{"formula": "TaIr2In", "sg": "I4/mmm, No. 139", "xc": "HISS", "calculated E_g [eV]": 0.00}
{"formula": "YTi2Pt9", "sg": "P4/mmm, No. 123", "xc": "r2SCAN", "yttrium electric field gradient (V_zz) [×10²¹ V/m²]": 1.21, "η of the EFG at Y": 0.00, "titanium electric field gradient (V_zz) [×10²¹ V/m²]": -0.56, "η of the EFG at Ti": 0.00, "magnitude of C_Q(Ti) [MHz]": 3.33, "frequency of the uppermost Ti NQR line [MHz]": 0.714}
{"formula": "RTP (RbTiO(PO4))", "xc": "HSE06", "calculated E_g [eV]": 4.79, "lab value": "optical gap = 3.35 eV (along b, polarized transmission)"}
{"formula": "γ-PbGe4O9", "case": "+3.6% uniaxial strain along [100], other dimensions held", "xc": "GW (G0W0@r2SCAN)", "calculated E_g [eV]": 5.31}
{"formula": "K2UPu2S6", "sg": "C2/m, No. 12", "xc": "r2SCAN+rVV10", "distance to the convex hull [meV/atom]": 33, "cohesive energy (E_coh) [eV per atom]": 4.97, "density [g/cm³]": 5.20}
{"formula": "ScZr4Zn", "sg": "Cmmm, No. 65", "case": "on the lattice of ScZr4Mg", "xc": "PBEsol", "lowest zone-centre optic mode frequency (negative when imaginary) [cm-1]": 51.59}
{"formula": "MnZrSe3", "sg": "C2/m, No. 12", "xc": "r2SCAN", "ΔE_f [eV per atom]": -1.24}
{"formula": "Ba7Au4Zn", "sg": "Cm, No. 8", "xc": "r2SCAN", "shortest Ba–Au bond length [Å]": 3.24, "shortest Ba–Zn bond length [Å]": 3.36}